* rock-salt niobium carbide in Fm3̄m: PBEsol with the coupling to phonons linear specific heat coefficient 3.02 mJ/(mol K²); vs experimental value: Sommerfeld coefficient = 3 mJ/(mol K²) (from the normal state's heat capacity, on a pressed powder)